First-principles data

At the r2SCAN+rVV10 level, YIr2(111) [Fd-3m]/InSe(0001) [P63/mmc] (remark: this method failed a lab check: work of separation) shows a work per unit area to separate the interface into two free surfaces of 1.66 J m⁻².
According to r2SCAN, O8P2SrZr in C2/m (remark: doubtful) has a hole effective mass m_h* harmonically averaged over directions of 5.390 mₑ.
At the r2SCAN level, Cu2La3 in R-3 shows a ρ of 6.60 g/cm3, a decomposition energy ΔE_d (compound minus competing phases) of 50 meV/atom, an E_coh of 4.00 eV atom⁻¹ and an electronic DOS g(E_F) of 1.02 per eV per atom.
According to r2SCAN, BaCuGaMg in R3m has a real part of the dielectric constant at a wavelength of 633 nm of -6.0 and an ε_2 at 633 nm of 11.
At the r2SCAN+SOC level, C18H24CuN12O10V2 in P-1 shows an orbital moment per Cu atom for M ∥ [0.29 1 0.59] of 0.022 μB and an orbital moment per Cu atom for M ∥ [1 −0.33 −0.20] of 0.023 μB.
At the r2SCAN level, CuFLaP in P4/nmm shows a DOS at the Fermi level of 0.043 per eV per atom.
According to r2SCAN+rVV10 with HSE06 band edges, Se on Cd's site in Cd2ZnSe3 in Imm2 has a free-to-bound emission linewidth at 300 K (electron capture in charge state +1) of 0.37 eV.
At the r2SCAN level, Fe3Mn7 in P21 shows a computed bandgap of 0.00 eV.
According to r2SCAN, amorphous Ni82P11Zr7 (remark: a learned potential made the glass) has a mass density of 8.42 g/cm3.
At the a Pourbaix diagram (r2SCAN, with tabulated energies of ions and oxides) level, Li2MgGa in F-43m (pH: 7) shows a ΔG_pbx (pH 7, 1.23 V) of 4.82 eV atom⁻¹, a fraction of non-O, non-H atoms dissolved or released as gas at pH 7 and 1.23 V of 75 % and a Pilling–Bedworth ratio for the O-containing solids formed at pH 7 and 1.23 V of 0.4.
According to r2SCAN, Mg2Pt9V in P4/mmm has a DOS at the Fermi level of 0.84 per eV per atom.
At the r2SCAN+rVV10 shifted to the HSE06 gap level, C24H24Cl2CuN8O10 in P-1 shows an optical absorption edge at 1 μm⁻¹ (direct transitions only) of 4.09 eV, a computed absorption threshold measured from the band-gap energy of 0.80 eV, an optical absorption edge at 10 μm⁻¹ (direct transitions only) of 4.15 eV, a direct absorption coefficient at 589 nm of 0.00 per μm and a theoretical maximum power conversion efficiency of a 0.5 μm thick solar cell from direct absorption of 0.0 %.
At the r2SCAN+U level, La2Np2O9 in P-1 shows a mean Bader basin volume V_Bader of La of 18.8 Å3, a mean Bader basin volume V_Bader of Np of 14.2 Å3 and a mean Bader basin volume V_Bader of O of 13.9 Å3.
According to HSE06, NH4La(C2O4)(SO4)·H2O in P21/c has a computed minimum vertical gap between the valence and conduction bands of 5.24 eV and a computed band gap including spin-orbit coupling of 5.24 eV.
At the HSE06+SOC level, holes in BiAl2Se4 in P4/nnc shows a (S²σ/τ)_max at T = 300 K of 13 ×10¹⁰ W/(m K² s), a (S²σ/τ)_max at T = 600 K of 18 ×10¹⁰ W/(m K² s) and a (S²σ/τ)_max at T = 900 K of 19 ×10¹⁰ W/(m K² s).
At the HSE06+SOC level, holes in HfZr2Pd4Sb4 in I-42m shows a (S²σ/τ)_max at T = 300 K of 18 ×10¹⁰ W/(m K² s), a (S²σ/τ)_max at T = 600 K of 46 ×10¹⁰ W/(m K² s) and a (S²σ/τ)_max at T = 900 K of 65 ×10¹⁰ W/(m K² s).